DFT results

Calculations on Li2SrGe2 [I4/mmm] with isotropic Eliashberg theory in r2SCAN yield a Tc (iso. Eliashberg, r2SCAN) of 0.0 K. Calculations on Ca2BN2(N3) [R-3m] with r2SCAN, on the structure from r2SCAN, of the electrons alone yield a refractive index from the r2SCAN meta-GGA of 1.797 and a r²SCAN-calculated refractive index anisotropy Δn of 0.348. With r2SCAN+rVV10, we obtain for Rb4CdP2 [R-3m] a volume per atom of 39.6 Å³ per atom. Calculations on chalcopyrite LiInTe2 [I-42d] with r2SCAN+rVV10 yield a mass density of 4.79 g cm⁻³, a formation energy with respect to competing phases of -31 meV/atom and an E_coh per atom of 3.07 eV/atom. When LiInTe2 (I-42d) is measured, the density is 4.87 g/cm³ (tetragonal). Calculations on silver tetrafluoroaurate [C2/m] with r²SCAN yield a calculated E_gap of 1.39 eV. With r²SCAN, we obtain for KNa(N3)2 [P4/nbm] a mass density of 2.11 g cm⁻³, a formation energy with respect to competing phases of 17 meV/atom and an E_coh per atom of 3.98 eV/atom. Calculations on rocksalt hafnium carbide [Fm-3m] with r²SCAN yield a volume per atom of 12.6 Å³ per atom. Calculations on TiBiAl2O6 [R32] with r²SCAN yield a formation enthalpy of -2.55 eV/atom. With r²SCAN, we obtain for LaHfSbO6 [P312] a mass density of 6.84 g cm⁻³ and an E_coh per atom of 6.27 eV/atom. With HSE06, we obtain for KLaTe4 [P4/nbm] a calculated minimum direct band gap of 1.81 eV. Calculations on Sc3In [Pm-3m] with LAK yield an electronic density of states near the Fermi level (within about 0.2 eV) of 1.691 states/eV per atom and an average Fermi velocity of 2.113 10⁵ m/s. With PBE, we obtain for LiZn3 [P6_3/mmc] a bulk modulus K of 57 GPa. With r²SCAN, we obtain for delafossite CuCoO2 [R-3m] a mass density of 6.56 g cm⁻³, a formation energy with respect to competing phases of -57 meV/atom and an E_coh per atom of 4.69 eV/atom. Calculations on perovskite YGaO3 with PBE0 yield a bandgap calculated with the PBE0 hybrid functional of 6.55 eV. Calculations on YZn2 [Imma] with r²SCAN yield a volume per atom of 19.7 Å³ per atom. With r2SCAN+rVV10, we obtain for a sheet of CdF2 an ionization potential (IP) of 9.26 eV. With Stillinger-Weber (force field), we obtain for Zn2HgSeTe2 [I-4m2] a Voigt–Reuss–Hill shear modulus of 20.65 GPa, a Hill Young's modulus EH of 55.18 GPa, an elastic stiffness constant C11 of 76.31 GPa, an elastic stiffness constant C12 of 39.38 GPa, an elastic stiffness constant C13 of 48.34 GPa and an elastic stiffness constant C33 of 82.56 GPa. Calculations on ScInN2 [R-3m] (-1.5% uniaxial strain along [0001]) with GW (G₀W₀@PBE) yield a calculated E_gap of 2.79 eV. With PBEsol, we obtain for zincblende beryllium sulfide a volume per atom of 14.2 Å³ per atom. With r²SCAN, we obtain for CaVO3(OH) [Cm] a mass density of 3.28 g cm⁻³, a formation energy with respect to competing phases of 60 meV/atom and an E_coh per atom of 5.46 eV/atom. With r²SCAN, we obtain for Li2ZnGe [Pmmn] a net spin moment of 0.00 Bohr magnetons per atom. With r2SCAN+U, we obtain for TiVCl6 [R3] a mass density of 2.78 g cm⁻³ and a formation energy with respect to competing phases of 50 meV/atom. Calculations on Sr3CaH4Br4 [P4mm] with HSE06+D3 yield a calculated minimum direct band gap of 4.69 eV, a mass density of 4.36 g cm⁻³ and a formation energy with respect to competing phases of 9 meV/atom. With HSE06, we obtain for magnesium thioaluminate [R-3m] a calculated E_gap of 2.98 eV. Experimentally, MgAl2S4 (Pnma) has a band gap of 4.33 eV (single crystal, 13 K, optical absorption). Calculations on the (10-11) surface of PdCo2Si6 [P-3m1] (12.4 Å film) with LDA yield an electronic density of states near the Fermi level (within about 0.2 eV) of 0.352 states/eV per atom. With r²SCAN, we obtain for LiMg2In [Fm-3m] a volume per atom of 20.5 Å³ per atom. Calculations on Nb6C5 [P3_112] with r²SCAN yield a formation enthalpy of -0.70 eV/atom. Calculations on Y2NiSi2 [Cmcm] with r²SCAN yield a mass density of 4.93 g cm⁻³, an E_coh per atom of 5.27 eV/atom and a Fermi-level density of states of 0.81 per eV per atom. Calculations on Na4TeO5 [I4] (start: HSE06) with GW (G₀W₀@HSE06) yield a calculated E_gap of 5.21 eV. With r2SCAN+rVV10, we obtain for LaAsS [Pnma] a volume per atom of 23.7 Å³ per atom. Calculations on TmPd2Sb [Fm-3m] with r²SCAN (remark: 4f moments left out) yield a net spin moment of 0.00 Bohr magnetons per atom. With revPBE, we obtain for rocksalt lithium iodide (ε_[001] = +1%, uniaxial) a calculated E_gap of 4.44 eV. When unstrained LiI (NaCl structure, Fm-3m) is measured, the band gap is 6.1 eV.